Computed values

tetragonal SrMnCoP<sub>2</sub> in I-4m2 by HSE → volume per atom 16.2 Å³ per atom
orthorhombic ZrVCo in Imma by r²SCAN → volume per atom 14.9 Å³ per atom
Lu3RuGa2Zn3 in P-62m by HSE → volume per atom 19.2 Å³ per atom
monoclinic CdNiF<sub>5</sub> in C2/c by r2SCAN+U → volume per atom 13.2 Å³ per atom
trigonal CsLiThBr<sub>6</sub> in P-31c by r2SCAN+rVV10 → volume per atom 39.9 Å³ per atom
hexagonal Cs<sub>3</sub>ReF<sub>8</sub> in P6<sub>3</sub>mc by r²SCAN → volume per atom 20.0 Å³ per atom
Hg2ZnSb2 in P3m1, +1% biaxial strain in the (0001) plane by GGA-PBEsol → volume per atom 25.3 Å³ per atom
Mg2SiO4 in I-42d by r²SCAN → volume per atom 11.1 Å³ per atom; vs measured: Mg2SiO4 (Pnma): volume = 10.34 Å³/atom (296 K, diffraction)
tetragonal Cs<sub>2</sub>La<sub>2</sub>Ti<sub>3</sub>O<sub>10</sub> in I4/mmm by r2SCAN+U+rVV10 → volume per atom 14.3 Å³ per atom
Pu₃NaRb₄O₈ in No. 12 by r2SCAN+U → volume per atom 17.9 Å³ per atom
tetragonal Y<sub>2</sub>ScIn in P4/mmm by r²SCAN → volume per atom 27.1 Å³ per atom
monoclinic SrLaAgSe<sub>3</sub> in C2/m, -1.5% (010) biaxial strain by PET-OMAD-S (machine-learned potential) → volume per atom 26.8 Å³ per atom
monoclinic NaBaNbS<sub>4</sub> in P2<sub>1</sub>/c by r2SCAN+rVV10 → volume per atom 26.3 Å³ per atom
monoclinic Tl<sub>2</sub>CuHgI<sub>6</sub> in C2/m by r2SCAN+rVV10 → volume per atom 37.7 Å³ per atom
cubic Y<sub>3</sub>InN in Pm-3m, +1.5% (001) biaxial strain by AM05 → volume per atom 22.3 Å³ per atom
orthorhombic FrYHgSe<sub>3</sub> in Cmcm by r2SCAN+rVV10 → volume per atom 31.6 Å³ per atom